Eu3FeO6 [Cmc21] | r²SCAN | volume per atom: 14.1 Å³/atom
As2 Be4 Mn2 Te3 [I-4m2] | r2SCAN+rVV10 | volume per atom: 20.2 Å³/atom
TlGeBr3 [Pna21] | r2SCAN+rVV10 | volume per atom: 31.9 Å³/atom
wurtzite GaN, under biaxial strain of -2.25% in the (0001) plane | CHGNet 0.3.0+D3(BJ) (machine-learned potential) | volume per atom: 11.2 Å³/atom [observed: unstrained GaN (P63mc): volume = 11.52 Å³/atom (diffraction)]
Pa1 Pt2 Y1 [Fm-3m] | r²SCAN | volume per atom: 21.6 Å³/atom
In1 Ni1 Pt1 Sb1 [P3m1] | r²SCAN | volume per atom: 18.7 Å³/atom
In2 N1 P1 [P-4m2] | PBEsol | volume per atom: 20.0 Å³/atom
bcc Ta, 12 GPa | PBEsol | volume per atom: 16.8 Å³/atom [observed: Ta (Im-3m) at ambient pressure: volume = 18.01 Å³/atom (diffraction)]
B1 Ba3 N3 [P4/mmm] | r²SCAN | volume per atom: 21.1 Å³/atom
HfScCo4Si4 [Cmmm] | LDA | volume per atom: 12.7 Å³/atom
S4 Ta1 Tl3 [I-43m] | PBEsol | volume per atom: 27.4 Å³/atom [observed: volume = 28.20 Å³/atom (diffraction)]
hexagonal diamond Si, under biaxial strain of +3% in the (0001) plane | SCC-DFTB (tight binding) | volume per atom: 21.3 Å³/atom [observed: unstrained Si (Fd-3m): volume = 20.02 Å³/atom (diffraction)]
K2 Pb1 Pt1 [Cmcm] | PBE | volume per atom: 34.4 Å³/atom
K2CuP [Cmcm] | r2SCAN+rVV10 | volume per atom: 25.4 Å³/atom
α-Mg | PBEsol | volume per atom: 22.5 Å³/atom [observed: volume = 23.79 Å³/atom (diffraction)]
matlockite-type SrFCl [P4/nmm] | PET-OMAD-S (machine-learned potential) | volume per atom: 19.2 Å³/atom [observed: volume = 19.74 Å³/atom (diffraction)]
double perovskite Pr2CoRuO6 | r2SCAN+U | volume per atom: 12.4 Å³/atom
Ba1 Nd2 S4 [I-42d] | r²SCAN | volume per atom: 24.8 Å³/atom
Co3 O4 [I-4] | r2SCAN+U+rVV10 | volume per atom: 13.0 Å³/atom [observed: Co3 O4 (Fd-3m): volume = 9.43 Å³/atom (296 K, diffraction)]
CuH [Fm-3m] | r²SCAN | volume per atom: 7.1 Å³/atom [observed: CuH (P63mc): volume = 8.36 Å³/atom (diffraction)]
AlBNP [P3m1] | PET-OMAD-S (machine-learned potential) | volume per atom: 11.4 Å³/atom
Al1 B1 P2 [P3m1], +1.5% [1-100] uniaxial strain | PET-OMat-S (machine-learned potential) | volume per atom: 16.3 Å³/atom
Cl6 O1 P2 [P-1] | r2SCAN+D4 | volume per atom: 26.9 Å³/atom
EuRu2P2 [I4/mmm] | r2SCAN+rVV10 | volume per atom: 16.9 Å³/atom